With r2SCAN+rVV10, we obtain for PuHCl6 [C2/c] a ⟨V_Bader⟩(Pu) of 16.8 Å3, a ⟨V_Bader⟩(H) of 2.7 Å3 and a ⟨V_Bader⟩(Cl) of 32.5 Å3.
With r2SCAN+rVV10, we obtain for L12 VRh3(110) on top of orthorhombic AlGaN2(100) [wurtzite (11-20)], fit 3 (remark: this method failed a lab check: work of separation) a work of separation per unit area of 2.89 J m⁻².
Calculations on the (010) surface plane of Sm2B4O9 [P-1] with r2SCAN yield a surface energy σ of 0.96 J m⁻².
With r2SCAN+rVV10, we obtain for bilayer Ta2PdTe6 (remark: this method failed a lab check: work of separation) a separation energy per unit area of 0.351 J m⁻².
Calculations on RbSb(PO4)2 [P-3] with r2SCAN yield a ⟨V_Bader⟩(Rb) of 27.8 Å3, a ⟨V_Bader⟩(Sb) of 8.4 Å3, a ⟨V_Bader⟩(P) of 2.9 Å3 and a ⟨V_Bader⟩(O) of 16.1 Å3.
Calculations on (O2)Bi2F6 [Cmce] with r2SCAN+rVV10 yield a magnetization M of 0.00 μB/atom.
With HSE06, we obtain for Ag2TeS [Cmc21] (remark: without LO-TO splitting) a maximum zone-center phonon frequency (no LO-TO splitting) of 311 1/cm.
Calculations on Na3CuH4 [Pmn21] with r2SCAN yield a conduction-band effective mass along c of 0.50 m0, a conduction-band effective mass along a of 0.63 m0 and a me* along b of 1.6 m0.
Calculations on Sc2ZrTe4 [Cmmm] with PBEsol yield a ΔEf of -1.13 eV atom⁻¹.
With r2SCAN+rVV10, we obtain for ScNiF6 [R-3] (at 1.5 GPa) a max. atomic spin moment ms of 2.251 μB.
With r2SCAN, from the optical spectrum, we obtain for MgNiSn [F-43m] a ħω_p (Drude) of 7.09 eV.
With r2SCAN, we obtain for KNaS [Pnma] a shear modulus μ of 17 GPa and a tensile modulus of 42 GPa.
Calculations on NiSn2 [P-1] with r2SCAN yield an average Ni Bader charge of -0.47 e and an average Sn Bader charge of 0.23 e.
With r2SCAN+rVV10, we obtain for C10H6I2 [Cc] a volume of 13.4 Å³ per atom. When it is measured, the volume is 13.68 Å³/atom (100 K, diffraction).
With r2SCAN with HSE06 band edges, we obtain for La_Mo in La6MoO12 [R-3] (remark: further charges may be stable) an E(-2/-3) - E_VBM of 0.96 eV and an E_CBM - E(-2/-3) of 2.76 eV.
Calculations on Ba2PdCuBi2 [P-6m2] with r2SCAN+rVV10 yield a density of states at the Fermi level of 0.25 per eV per atom.
Calculations on BiPt2O6 [P-31m] with r2SCAN yield a R at λ = 450 nm of 27 %, a R at λ = 550 nm of 25 %, a R at λ = 633 nm of 19 % and a R at λ = 650 nm of 18 %.
With PBEsol, we obtain for SrO2 [C2/c] (+0.75% shear strain between [010] and [001]) an E_strained − E_unstrained of 0.087 meV per atom and a shear stress τ of 0.257 GPa.
With r2SCAN, we obtain for Ti4CrTc5 [P4/mmm] a ΔEf of -0.41 eV atom⁻¹.
With B3LYP, we obtain for BaFeF4 [Cmc21] a calculated smallest valence-to-conduction band separation at the same k-point of 4.10 eV.
With r2SCAN, we obtain for Ca3Ni2Al7 [R-3m] an ε1 at 633 nm of -2.2 and an absorptive part ε2 of the complex permittivity for 633 nm light of 14.
With PBEsol, we obtain for Co substituting for Rh in YRuRh2C [Cmmm] (1 in 12) a density of states N(E) averaged over approximately EF ± 0.4 eV of 0.540 states/eV per atom, a spin polarisation near the Fermi level of -4.81 %, a total spin moment per cell of 0.910 μB and a max. atomic spin moment ms of 0.590 μB.
With BEEF-vdW, we obtain for YMn2Cu [R3m] (on the lattice of YMn2Zn) a magnetization M of 0.00 μB/atom.
With HSE06, we obtain for EuGa2O4 [Ama2] a calculated band-gap energy of 1.00 eV.
Calculations on Sr3Mg4Ge4 [Immm] with phonons alone in PBEsol, at 300 K yield an electron mean free path at 300 K of 8.6 nm.
Calculations on YScIn2N4 [P4/mmm] (+2.4% biaxial strain in the (001) plane) with PET-OMAD-S (machine-learned potential) (remark: without LO-TO splitting) yield a maximum zone-center phonon frequency (no LO-TO splitting) of 523 1/cm.
Calculations on K6OSe2 [P-3m1] with r2SCAN+rVV10 yield a bulk modulus of 22 GPa.
Calculations on a film of columbite-type CaNb2O6(110) on C54 RuAl2(101) with r2SCAN+rVV10 with HSE06 band edges yield a band offset VBM(CaNb2O6) − VBM(RuAl2) of -4.49 eV and a band offset CBM(CaNb2O6) − CBM(RuAl2) of 0.204 eV.
Calculations on SrNi2In9 [P6/mmm] with r2SCAN yield an ε″ (interband, 0.5 eV) of 95, an ε″ (interband, 0.75 eV) of 64, an ε″ (interband, 1 eV) of 63, an ε″ (interband, 1.25 eV) of 57, an ε″ (interband, 1.5 eV) of 46 and an ε″ (interband, 2 eV) of 23.
With HSE06, we obtain for B vacancy in PbB4O7 [Pmn21] (site 4b at 0.25 0.82 0.97) (remark: further charges may be stable) an E(+3/+1) - E_VBM of 0.19 eV, an E_CBM - E(+3/+1) of 5.44 eV, an E(+1/-1) - E_VBM of 0.95 eV, an E_CBM - E(+1/-1) of 4.67 eV, an E(-1/-3) - E_VBM of 1.71 eV and an E_CBM - E(-1/-3) of 3.92 eV.
With r2SCAN with HSE06 band edges, we obtain for Al_Zr in Ca2HfZrO6 [P21/c] a 300 K emission peak width (FWHM) for capture of a CBM electron by the 0 charge state of 0.71 eV.
With r2SCAN+rVV10, we obtain for C13H13F3O3S [Cc] a splitting of the top two valence bands of 0.00 eV.